| Crystal | Space group | Functional | Remark | Result | experiment |
|---|---|---|---|---|---|
| La₂SbP | #123 | r2SCAN+rVV10 | - | minimum lanthanum–phosphorus bond distance d_min 3.15 Å; minimum lanthanum–antimony bond distance d_min 3.15 Å | - |
| selenate jarosite RbFe₃Se₂O₁₄H₆ | - | r2SCAN+U | - | volume 11.0 Å3/atom | volume 10.84 Å³/atom (100 K, diffraction) |
| half-Heusler RuTaSb | - | GW (G0W0 from r2SCAN) | - | theoretical band gap 0.95 eV | - |
| Co14NiIr | P4/mmm | r2SCAN | - | magnitude of the Co spin magnetic moment with spin-orbit coupling 1.97 Bohr magnetons; magnitude of the Ni spin magnetic moment with spin-orbit coupling 0.77 Bohr magnetons; magnitude of the Ir spin magnetic moment with spin-orbit coupling 0.71 Bohr magnetons; total spin magnetization with SOC 27.46 μB per formula unit | - |
| SnSiSe₄ | #112 | HSE06 + SOC | - | intrinsic Seebeck coefficient at 900 K -605 uV/K | - |
| HfH₂S | #160 | r2SCAN | - | c_v at 298 K 0.252 J g⁻¹ K⁻¹ | - |
| Ru₂Ba₂AsPF₂ | #74 | OFR2 | doubtful: it includes the strain energy of another functional's geometry | formation enthalpy -2.01 eV/atom | - |
| MnRb₂Te₂ | #72 | r2SCAN+rVV10 | - | max. atomic-sphere spin moment m_s 4.31 Bohr magnetons | - |